r2SCAN+rVV10 run on Tl2Hg3S4 in #72 finished: total magnetic moment per atom = 0.0 μB/atom
DFT-LDA run on SnGeSi4 in #119 (remark: without LO-TO splitting) finished: highest phonon wavenumber at q = 0 (without LO–TO splitting) = 473 cm-1
DFT (r2SCAN) run on RbAlH4 in #216 finished: crystallographic density Dx = 1.44 g/cc, signed distance to the hull of all other phases (positive above) = 112 meV atom⁻¹, E_coh = 2.45 eV per atom
DFT (PBE) run on Mo2AsP in P-6m2 finished: V/N = 15 Å³/atom
hybrid DFT (HSE06) run on KAgO in #63 finished: theoretical direct gap Eg^dir = 2.10 eV
DFT (r2SCAN) run on RaAu2 in P6/mmm finished: theoretical E_gap = 0.0 eV
DFT (PBEsol) run on HfPd2Si2 in #139, constrained to the HfNi2Si2 lattice finished: mean distance to the closest neighbouring atom = 2.324 Å, mean distance d_avg of the 4 nearest atoms from the Pd site = 2.295 Å
r2SCAN+rVV10 run on LaCrOS2 in #62 finished: crystallographic density Dx = 5.15 g/cc, signed distance to the hull of all other phases (positive above) = -19 meV atom⁻¹, E_coh = 5.72 eV per atom
DFT (r2SCAN) run on In5Sn in #155 finished: N(E) within ~0.2 eV of EF = 0.454 states/eV per atom, directionally averaged bare plasma frequency = 9.375 eV, in-plane Drude plasma frequency = 9.673 eV, ħω_p,c = 8.751 eV, ρ × λ (directional average) = 7.925 10⁻¹⁶ Ω m², basal-plane resistivity scaling figure of merit (ρ0λ) = 7.666 10⁻¹⁶ Ω m²
r2SCAN+rVV10 run on RbMn2AlO6 in P1 finished: bulk elastic modulus = 76 GPa
hybrid DFT (HSE06) run on half-Heusler ScPdSb, P = 3 GPa finished: theoretical Eg (direct) = 1.582 eV
HSEsol run on Sr2PI in R-3m finished: theoretical direct gap Eg^dir = 2.32 eV, crystallographic density Dx = 4.11 g/cc, signed distance to the hull of all other phases (positive above) = -71 meV atom⁻¹
DFT (r2SCAN) run on UCo2B2 in #139 finished: density of states at the Fermi level = 0.335 per eV per atom
DFT (PBE) run on cubic BaZrO3 in Pm-3m (remark: doubtful) finished: static dielectric constant = 78 [lab value: static permittivity = 43 (perovskite, 298 K)]
DFT (PBE) run on AlB2-type ZrB2 in #191 finished: N(E) within ~0.2 eV of EF = 0.100 states/eV per atom, G_VRH = 232.4 GPa, aggregate Young's modulus Y (VRH) = 526.6 GPa, C11 = 565.4 GPa, C12 = 54.39 GPa, C13 = 120.6 GPa [lab value: shear modulus = 221 GPa, Young's modulus = 503 GPa (297 K), C11 = 567.8 GPa (single crystal, 300 K), C12 = 56.9 GPa (single crystal, 300 K), C13 = 120.5 GPa (single crystal, 300 K)]
DFT (r2SCAN) run on SrCu2Si2 in #139 finished: crystallographic density Dx = 5.21 g/cc, E_coh = 4.16 eV per atom, density of states at the Fermi level = 0.31 per eV per atom